Simulation summary

[r2SCAN meta-GGA] Al4Ba (space group I4/mmm), hydrogen in an interstitial position (H(i)): binding energy (BE) of one additional H atom = -0.26 eV, volume occupied by a single inserted H atom = 4.5 Å^3, change in total magnetic moment of the cell on adding one H atom = 0.00 μB
[r2SCAN+rVV10] NbTeCl3 (space group P-1): volumetric mass density = 3.99 g cm⁻³, E_hull (compound itself excluded from the hull) = 68 meV per atom, cohesive energy = 3.90 eV/atom
[r2SCAN meta-GGA] LaB2C2 (space group I4/mcm): isochoric thermal pressure coefficient γ_V at 300 K from r²SCAN = 2.24 MPa/K
[DFT-LDA] CsLaS2 (space group R-3m): effective mass of electrons = 0.53 mₑ
[r2SCAN+rVV10] AlScCl6 (space group R3): magnetization M = 0.00 μ_B/atom
[r2SCAN+rVV10] VTiF6 (space group R-3): volumetric mass density = 3.48 g cm⁻³, E_hull (compound itself excluded from the hull) = -43 meV per atom, cohesive energy = 5.43 eV/atom
[vdW-DF3-opt2] α-SnO (space group P4/nmm): magnetization M = 0.00 μ_B/atom
[PBEsol+D3(BJ)] ZnCa2As2 (space group I4/mmm): min. optical phonon freq. at Γ (imag. as negative) = 34.22 1/cm
[r2SCAN meta-GGA] SnAg (space group P-3m1), on the lattice of AgAl (remark: doubtful): average DOS within approximately ±0.2 eV of the Fermi level = 0.358 states/eV per atom, ⟨v_F⟩ = 10.52 10⁵ m/s
[PBEsol+DMFT at 600 K with a fixed double counting] CoTaGe (space group Pnma), double counting: fixed, kelvin: 600: DMFT magnetic-ion character of the band-edge states (lesser of the two edge values, 0 if there is no gap or a broad band defines it) = 0.0 %
[r2SCAN meta-GGA] Ga2Ni4La3 (space group C2/m): E_form = -0.48 eV/atom
[r2SCAN+rVV10] Pb3ScF9 (space group R-3): volumetric mass density = 7.01 g cm⁻³, E_hull (compound itself excluded from the hull) = 37 meV per atom, cohesive energy = 4.75 eV/atom
[r2SCAN meta-GGA] B2 YRh (space group Pm-3m): shear modulus μ = 36 GPa, modulus of elasticity = 99 GPa
[HSE06 hybrid DFT] ZrLa2Se5 (space group Pnma): calculated energy gap = 1.42 eV
[GGA-PBEsol] AuIn2 (space group Fm-3m), at 4 GPa: electron-phonon coupling strength λ = 0.335, electronic mean free path ℓ at 300 K = 18.46 nm
[r2SCAN+rVV10] Pb4TlSbO6 (space group Cmm2): volumetric mass density = 8.84 g cm⁻³, cohesive energy = 4.13 eV/atom
[r2SCAN+rVV10] ScIBr (space group I4/m): volumetric mass density = 4.55 g cm⁻³, E_hull (compound itself excluded from the hull) = 38 meV per atom, cohesive energy = 3.88 eV/atom
[GGA-PBE] In2BeO4 (space group Fd-3m): volume = 11.5 Å3/atom
[r2SCAN meta-GGA] W2LuB4 (space group Immm): E_form = -0.56 eV/atom
[HSE06 hybrid DFT] HfZnF6 (space group R-3): calculated smallest valence-to-conduction band separation at the same k-point = 9.17 eV
[r2SCAN meta-GGA] MnKF4 (space group C2/c): volume = 14.3 Å3/atom; vs experiment: MnKF4 (P21/c): volume = 14.23 Å³/atom (diffraction)
[r2SCAN+U] TiRhMn2O6 (space group P1): volumetric mass density = 5.53 g cm⁻³
[r2SCAN meta-GGA] ordered Mg0.5Hg0.5S (space group P-4m2): single-crystal elastic constant C13 = 52.29 GPa, single-crystal elastic constant C33 = 67.05 GPa, single-crystal elastic constant C44 = 25.50 GPa, isotropic Poisson ratio (VRH) = 0.365, polycrystalline longitudinal elastic wave velocity v_l = 4.083 km s⁻¹, transverse wave speed c_T in a polycrystalline solid = 1.879 km s⁻¹
[r2SCAN meta-GGA] Nb2CsS4 (space group Pmm2): volume = 24.9 Å3/atom
[r2SCAN+D4] AgC4N3 (space group P2_1/m): magnetization M = 0.00 μ_B/atom
[r2SCAN+D4] As2S3 (space group C2): volumetric mass density = 3.34 g cm⁻³, E_hull (compound itself excluded from the hull) = 9 meV per atom; vs experiment: As2S3 (phase not stated): density = 3.46 g/cm³
[HSE06 hybrid DFT] BaSi2O5 (space group P-3): calculated energy gap = 6.28 eV
[HSE06 hybrid DFT] Ba2Ge (space group Pnma): calculated energy gap = 0.30 eV
[the Bethe-Salpeter equation (on r2SCAN's bands)] AcCsSe2 (space group R-3m): S_1 exciton binding energy (BSE) = 0.392 eV, total oscillator strength f_tot of the first bright exciton = 2.74 per nm³
[r2SCAN meta-GGA] AlBe2MgN3 (space group P6_3mc): optical permittivity ε_opt = 4.44, frequency of the lowest-lying optical mode = 120 1/cm, maximum phonon frequency ω_max at Γ (with NAC) = 1089 1/cm, spectral width with ε′ < 0 between 770 and 1250 cm⁻¹ = 1 1/cm
[DD-r2SCANH with spin-orbit coupling] TaLiS3 (space group R3c): calculated energy gap = 1.44 eV
[r2SCAN meta-GGA] LiSi (space group Cmcm): E_form = -0.12 eV/atom; vs experiment: LiSi (I41/a): formation enthalpy = -37 kJ/mol, or -0.19 eV per atom (at 298 K, from hydrogen sorption equilibria)